First-principles data

Within PBEsol+D3(BJ), SrAg2Sn3 (space group P6/mmm) is found to have a volume per atom of 24.4 A^3/atom. Within rev-vdW-DF2, a neutral indium-site vacancy in triclinic In4Ba9N (space group P-1) (28-atom cell) is found to have a DOS within ~0.4 eV of E_F of 0.989 states/eV per atom. tetragonal Cu4TiSc5 (space group P4/mmm) was studied in r2SCAN, where its modulus of rigidity equals 41.2 GPa, its elastic modulus (E) equals 107 GPa, its ν equals 0.29, its mass per unit volume equals 4.91 g/cm³, its B equals 86.8 GPa and its universal anisotropy equals 0.13. Within DD-r2SCANH, Ca4N2BrI (space group R-3m) is found to have a calculated minimum vertical band gap of 4.065 eV. orthorhombic PuAgTlS3 (space group Cmcm) was studied in r2SCAN, where its mean Bader atomic volume of thallium equals 30.1 Å³, its mean Bader atomic volume of silver equals 19.2 Å³, its mean Bader atomic volume of plutonium equals 18.8 Å³ and its mean Bader atomic volume of sulfur equals 27.2 Å³. Within r2SCAN+U, rhombohedral MnCaSr3O6 (space group R-3c) is found to have an ω_max of 585 cm⁻¹, an average phonon frequency ⟨ω⟩ of 305 cm⁻¹, an equivalent Debye temperature for the first phonon frequency moment of 584 K, a width of the largest phonon bandgap of 0 cm⁻¹, a ZPVE of 56.6 meV/atom and a heat capacity per unit mass at constant volume and 298 K of 0.495 J/(g K). The (20-1) surface plane of monoclinic Ge2SeS3 (space group Cm) (terminated by S over Se and, on the other side, terminated by S over S and 2 Ge) was studied in r2SCAN+rVV10, where its surface energy averaged over both terminations equals 0.12 J m-2 and its half the trace of the mean surface stress tensor (tensile positive) equals -0.1 N/m. orthorhombic Ti8Ni2CaNaN12 (space group Pmma) was studied in r2SCAN, where its E_form equals -1.42 eV per atom. tetragonal Al2Co3Hf (space group P4/mmm) was studied in r2SCAN, where its Fermi-level DOS including spin-orbit effects equals 0.29 per eV per atom and its cohesive energy E_c including the spin-orbit interaction equals 4.95 eV per atom. Within r2SCAN, perovskite KVF3 (space group Pm-3m) is found to have an E_form of -3.12 eV per atom. Antisite phosphorus on the indium sublattice in CuAu-ordered GaInP2 (space group P-4m2) was studied in DD-RSH-CAM, where its zero-phonon line energy E_ZPL for capture of a hole by the defect with charge +1 equals 1.07 eV, its relaxation energy for hole capture in charge state +1 equals 0.32 eV, its average phonon energy ⟨ħω⟩ for hole trapping at a defect of charge +1 equals 33 meV, its lower bound on the Huang–Rhys factor S for hole capture in charge state +1 equals 9.7, its classical activation energy for non-radiative capture of a hole by the defect with charge +1 equals 0.45 eV and its emission maximum assuming radiative hole capture by a center of charge +1 equals 0.75 eV. Within LDA, rhombohedral Ag3Ir2 (space group R-3m) is found to have a calculated bandgap of 0.00 eV. tetragonal Cu3Ag2 (space group I4/mmm) was studied in BEEF-vdW, where its DOS within ~0.2 eV of E_F equals 0.296 states/eV per atom. tetragonal RhNiSrP2 (space group I-4m2) was studied in r2SCAN, where its Bader partial charge averaged over Sr sites equals 1.44 e, its Bader partial charge averaged over Ni sites equals 0.14 e, its Bader partial charge averaged over Rh sites equals -0.30 e and its Bader partial charge averaged over P sites equals -0.64 e. A neutral titanium-site vacancy in rhombohedral Ti8C5 (space group R-3m) (site 6c at 0 0 0.24, Ti-rich) was studied in r2SCAN, where its formation energy before relaxation equals 4.77 eV and its net magnetic moment change Δμ equals 0.0 μB. Within PBEsol, MgLuScB6 (space group P-6m2) is found to have a bulk modulus B_0 of 179 GPa. A fluorine–vacancy defect pair (F_O–V_O) in alpha-quartz germanium dioxide was studied in HSE06, where its metastable charge-state transition level (2+/+) referenced to the VBM equals 1.44 eV, its metastable charge-state transition level (2+/+) under the CBM equals 4.03 eV, its metastable charge-state transition level (+/0) referenced to the VBM equals 4.34 eV, its metastable charge-state transition level (+/0) under the CBM equals 1.13 eV, its metastable charge-state transition level (0/-) referenced to the VBM equals 3.93 eV and its metastable charge-state transition level (0/-) under the CBM equals 1.54 eV. Within HSE06+SOC, electrons in orthorhombic BaTeS2 (space group Imm2) is found to have a Seebeck coefficient S at T = 900 K and doping concentration 1e+18 cm⁻³ of -718 μV/K, a Seebeck coefficient S at T = 900 K and doping concentration 1e+19 cm⁻³ of -520 μV/K, a Seebeck coefficient S at T = 900 K and doping concentration 1e+20 cm⁻³ of -325 μV/K and a Seebeck coefficient S at T = 900 K and doping concentration 1e+21 cm⁻³ of -151 μV/K. hexagonal nickel carbide (space group P6_322) was studied in r2SCAN, where its unit cell dimension a equals 4.541 Å, its unit-cell parameter c equals 4.279 Å, its mass per unit volume equals 8.174 g/cm³, its average nearest-neighbor distance equals 1.872 Å, its distance from carbon to the closest atom in its first coordination shell equals 1.872 Å and its longest C–neighbour distance in the first coordination sphere equals 1.872 Å. In experiments on Ni3C (R-3c), the density is 7.96 g/cm³ (pycnometer). tetragonal Rh2SrF11 (space group I4/mcm) was studied in r2SCAN (remark: without LO-TO splitting), where its top zone-centre optical mode equals 713 cm⁻¹. the orthorhombic OsP2(010)/cubic Li2Te(111) interface was studied in r2SCAN+rVV10 with HSE06 band edges, where its ΔE_v (OsP2 relative to Li2Te) equals -0.0150 eV and its ΔE_c (OsP2 relative to Li2Te) equals -1.56 eV. orthorhombic tin antimonide (space group Cmcm) was studied in r2SCAN+rVV10, where its ρ × λ (worst axis) equals 66.9 ×10⁻¹⁶ Ω m². orthorhombic BaSi2O2N2 (space group Pbcn) was studied in r2SCAN, where its nearest-neighbour bond length d(Si–O) equals 1.61 Å, its nearest-neighbour bond length d(Si–N) equals 1.74 Å and its nearest-neighbour bond length d(Ba–O) equals 2.76 Å. tetragonal Ga3NbAl4 (space group I4/mmm) was studied in PBEsol, where its volume per atom equals 16.4 A^3/atom. Within r2SCAN+rVV10 with HSE06 band edges, a native tellurium interstitial in tetragonal Ba2OTe (space group P4/nmm) is found to have a charge-state transition level (-/2-) referenced to the VBM of 2.32 eV and a charge-state transition level (-/2-) under the CBM of 0.29 eV. Within r2SCAN+rVV10 shifted to the HSE06 gap, monoclinic GaAgNaCl5 (space group C2/c) is found to have a direct absorption edge (α = 1 μm⁻¹) of 4.74 eV, a calculated absorption onset energy minus bandgap of 0.14 eV, a direct absorption edge (α = 10 μm⁻¹) of 5.53 eV, a 589 nm absorption coefficient due to k-conserving transitions of 0.00 per μm and an ideal solar cell efficiency for a 0.5 μm thick absorber with direct absorption only of 0.0 %. The (11-20) surface plane of hexagonal NiMg2Si (space group P6_3/mmc) (8.2 Å film) was studied in r2SCAN, where its calculated bandgap equals 0.00 eV. Within OFR2, a neutral boron interstitial defect in tetragonal SnIn3 (space group P4/mmm) (32-atom cell, In-rich) (remark: doubtful: it includes the strain energy of another functional's geometry) is found to have a formation energy E_f of 1.82 eV. Within AM05, orthorhombic AuLaOS (space group Cmme) is found to have a harmonic mean of the directional hole effective masses of 0.296 m_e. wurtzite zinc oxide (+5.4% shear strain between [1-100] and [11-20]) was studied in LDA, where its calculated minimum vertical band gap equals 0.656 eV. As measured, unstrained ZnO (P63mc) has a band gap of 3.4 eV. Within r2SCAN, orthorhombic Ga4AgCa (space group Cmcm) is found to have a PDOS(E_F) of calcium 3d orbitals per eV per atom of Ca of 0.21, a PDOS(E_F) of silver 4d orbitals per eV per atom of Ag of 0.052, a PDOS(E_F) of gallium 4s orbitals per eV per atom of Ga of 0.067 and a PDOS(E_F) of gallium 4p orbitals per eV per atom of Ga of 0.21. A sheet of orthorhombic MoTaTe4 (space group Pmn2_1) (2 layers) was studied in MS-PBEl, where its DOS within ~0.2 eV of E_F equals 0.431 states/eV per atom.